magnesium tungstate [C2] by HSE06 -> calculated smallest direct gap 4.86 eV; vs experimental value: MgWO4 (wolframite, monoclinic, P2/c): band gap 4.06 eV
SrAl2 [Fd-3m], on the lattice of LaAl2 by GGA-PBEsol (remark: without LO-TO splitting) -> ω_max(Γ) 337 1/cm